Calculated properties

DFT (r2SCAN) gives VOF (space group Pna2_1) a total magnetic moment per atom of 0.67 μB per atom.

DFT (PBE) predicts that TlSbSe2 (space group P21/m) has a total magnetic moment per atom of 0.00 μB per atom.

r2SCAN+U predicts that CsFeTiO4 (space group P321) has a density of 3.67 g cm⁻³ and a decomposition energy ΔEd (compound minus competing phases) of 29 meV/atom.

DFT (PBEsol) predicts that Ge5Si (space group P3m1) (+0.75% biaxial strain parallel to (11-20)) has a lowest zone-center optical phonon frequency (negative if imaginary) of 55.45 1/cm, a lattice thermal conductivity (κxx + κyy + κzz)/3 at room temperature of 35.50 W/(m·K), an in-plane (⊥ c) lattice thermal conductivity at room temperature of 39.06 W/(m·K) and an average κL at room temperature (isotopically pure) of 39.79 W/(m·K).

PET-OMAD-S+D3(BJ) (machine-learned potential) gives β-H2CdO2 (+1% biaxial strain parallel to (0001)) an E_strain of 0.830 meV/atom and a direction-averaged in-plane stress σip (positive for tension) of 1.399 GPa.

DFT (PBEsol) predicts that Al4P3As (space group R3m) has a CBM effective mass of 0.32 m_0.

RPBE gives GaAl2Sb3 (space group I-4m2) a CBM effective mass of 0.08 m_0.

r2SCAN+rVV10 gives ZnSn2Cl6 (space group C2) a mean atomic volume of 27.2 Å³ per atom.

DFT (r2SCAN) gives RbCaPd4Tl2 (space group P2/m) a mean atomic volume of 25.7 Å³ per atom.

PET-MAD-S 1.6+D3(BJ) (machine-learned potential) gives magnesite (MgCO3) (space group R-3c) (+0.5% biaxial strain in the (0001) plane) a mean atomic volume of 9.2 Å³ per atom. Experimentally, unstrained MgCO3 (R-3c) has a volume of 9.31 Å³/atom (297 K, diffraction).

constrained RPA (on PBEsol's bands without spin) predicts that NiBr2 (space group R-3m) has a U_cRPA (frontier d bands) of 2.0 eV, a constrained-RPA Hund's rule coupling in the frontier d manifold of 0.34 eV, a U/W (cRPA, frontier d bands) of 2.45 and a ratio (cost of electron transfer between two ions)/(orbital broadening by hopping) of 3.31.

DFT (PBEsol) predicts that ScTiRuB2 (space group Pmc2_1) has a density of 6.22 g cm⁻³ and a DOS at the Fermi level of 0.26 per eV per atom.